Calculated properties

We ran r2SCAN+rVV10 on Ge<sub>2</sub>Bi<sub>2</sub>TeSe<sub>5</sub> [Cm, no. 8] and found that its calculated bandgap energy is 0.6 eV.

We ran HSE06 + spin-orbit coupling on electrons in VZnO<sub>3</sub>F [P2<sub>1</sub>/m, no. 11] and found that its Seebeck coefficient S at T = 900 K and doping concentration 1e+18 cm⁻³ is -854 μV/K, its Seebeck coefficient S at T = 900 K and doping concentration 1e+19 cm⁻³ is -656 μV/K, its Seebeck coefficient S at T = 900 K and doping concentration 1e+20 cm⁻³ is -458 μV/K and its Seebeck coefficient S at T = 900 K and doping concentration 1e+21 cm⁻³ is -263 μV/K.

When VNbSrO<sub>6</sub> [P3, no. 143] is calculated with r2SCAN shifted to the HSE06 gap, the n(E ⊥ c) at 589 nm is 2.27 and the refractive index along the c axis at 589 nm is 1.96.

We ran r2SCAN meta-GGA on Zn<sub>2</sub>Pd<sub>2</sub>La<sub>3</sub>Si<sub>4</sub> [Immm, no. 71] and found that its ω<sub>p</sub> is 3.34 eV, its √⟨v_F²⟩ is 3.84 ×10⁵ m/s, its bulk resistivity × electron mean free path is 19.7 ×10⁻¹⁶ Ω m², its min. plasma freq. is 2.76 eV, its largest principal value of ω<sub>p</sub> is 3.88 eV and its resistivity scaling figure of merit ρλ for the best axis is 14.4 ×10⁻¹⁶ Ω m².

When C<sub>10</sub>H<sub>11</sub>NTe [P-1, no. 2] is calculated with r2SCAN+rVV10 shifted to the HSE06 gap, the n (λ = 589 nm, E at 16° to a) is 1.77, the principal refractive index at 589 nm (49° from b) is 1.91 and the n(589 nm) at 33° from c is 2.11.

When Ga<sub>4</sub>AuPd [I4<sub>1</sub>/amd, no. 141] is calculated with r2SCAN meta-GGA, the nearest-neighbour bond length d(Pd–Ga) is 2.56 Å and the nearest-neighbour bond length d(Au–Ga) is 2.64 Å.

We ran a dielectric-dependent hybrid + spin-orbit coupling on AgTa0.75Nb0.25O3/KTaO3 on K0.5Na0.5Nb0.5Sb0.5O3(001) and found that its valence band discontinuity ΔE<sub>v</sub> (positive if higher in AgTa<sub>0.75</sub>Nb<sub>0.25</sub>O<sub>3</sub>) is 0.802 eV, its calculated energy gap of AgTa<sub>0.75</sub>Nb<sub>0.25</sub>O<sub>3</sub> is 2.904 eV and its calculated energy gap of KTaO<sub>3</sub> is 3.836 eV.

We ran DD-PBE0 on ZrLi<sub>2</sub>KCsSe<sub>4</sub> [P2, no. 3] (uniaxial [100] strain of -3%, laterally clamped) and found that its calculated lowest direct bandgap is 4.160 eV.

When the H<sub>i</sub> defect in LiNbO3-type TiMgO<sub>3</sub> is calculated with r2SCAN with HSE06 band edges, the photoluminescence linewidth at 300 K for recombination of a valence-band hole with the defect in charge state 0 is 0.65 eV.

We ran G₀W₀@r2SCAN, with spin-orbit coupling where it matters, averaged at 300 K, over all directions on cubic pyrochlore Ta<sub>2</sub>Ca<sub>2</sub>O<sub>7</sub> and found that its average effective mass of holes in one-shot GW is 2.85 m_e.

In experiments on WPbO4 (I41/a), the formation enthalpy is -1121 kJ/mol (298 K, Kubaschewski's thermochemical tables). When stolzite (WPbO<sub>4</sub>) is calculated with HSEsol, the E<sub>form</sub> is -1.9 eV per atom.

When SrCdP2O7 [P21/c] is calculated with r2SCAN shifted to the HSE06 gap, the n<sub>∞</sub> is 1.64, the high-frequency dielectric constant ε<sub>∞</sub> is 2.68, the optical constant n at 589 nm is 1.65, the double refraction at long wavelengths is 0.012, the double refraction for 589 nm light is 0.012 and the Abbe no. is 71.

We ran r2SCAN meta-GGA on Ag<sub>2</sub>GeSiS<sub>4</sub> [Pmn2<sub>1</sub>, no. 31] and found that its centre of the most intense infrared absorption band is 505 1/cm, its integrated IR intensity (strongest peak) is 1277 km/mol, its total infrared intensity is 3807 km/mol and its highest longitudinal-optic (LO) polar mode frequency is 548 1/cm.

When Ir<sub>4</sub>RhNi [P4/mmm, no. 123] is calculated with r2SCAN meta-GGA, the single-crystal elastic constant C11 is 621 GPa, the single-crystal elastic constant C12 is 168 GPa, the single-crystal elastic constant C13 is 233 GPa, the single-crystal elastic constant C33 is 481 GPa, the single-crystal elastic constant C44 is 232 GPa and the single-crystal elastic constant C66 is 171 GPa.

When W<sub>3</sub>Ti<sub>2</sub>Zr<sub>2</sub>N<sub>7</sub> [R3m, no. 160] is calculated with PET-OMat-S (machine-learned potential), the mean atomic volume is 11 Å³/atom.

We ran HSE06 + spin-orbit coupling on electrons in SiO<sub>2</sub> [Cc, no. 9] and found that its maximum S²σ/τ at 300 K is 3.1 ×10¹⁰ W/(m K² s), its maximum S²σ/τ at 600 K is 8.7 ×10¹⁰ W/(m K² s) and its maximum S²σ/τ at 900 K is 16 ×10¹⁰ W/(m K² s).